Computed values

Compound; Space group; Theory; Remark; Formation energy from the elements [eV per atom]; observed
tetragonal ScFe₂P₂; I4/mmm, #139; DFT-r2SCAN; -; -0.85; -
tetragonal Cr₃CoPd₁₂; P4/mmm, #123; DFT-r2SCAN; -; -0.12; -
orthorhombic In₃N₂P; Cmc2₁, #36; DFT-PBEsol; -; -0.03; -
monoclinic Ca₂AcPI₄; P2₁/m, #11; DFT-r2SCAN; -; -1.80; -
monoclinic Ru₄Fe₂NiAl₇; C2/m, #12; PET-OMat-S (machine-learned potential); -; -0.58; -
AuAsSe4; C2/c; OFR2; doubtful: it includes the strain energy of another functional's geometry; 0.04; -
tetragonal ZrPd₁₄Ag; P4/mmm, #123; DFT-r2SCAN; -; -0.24; -
monoclinic TiWS₂Se₂; Cm, #8; r²SCAN+SOC; doubtful: it includes the strain energy of another functional's geometry; -0.94; -
orthorhombic BaPr₂Ti₃O₁₀; Cmcm, #63; DFT-r2SCAN; -; -3.52; -
tetragonal Sr₂Pb₂EuCu₃O₈; P4/mmm, #123; r²SCAN+U; -; -1.88; -
Sc6Co2Bi; Immm; DFT-r2SCAN; -; -0.31; -
monoclinic MoSe₂ (molybdenum(IV) selenide); C2/m, #12; MACE-MPA-0 (machine-learned potential); doubtful: it includes the strain energy of another functional's geometry; -0.57; MoSe2 (P63/mmc): formation enthalpy = -234.2 kJ/mol (powder, 298.15 K, fluorine-combustion calorimetry)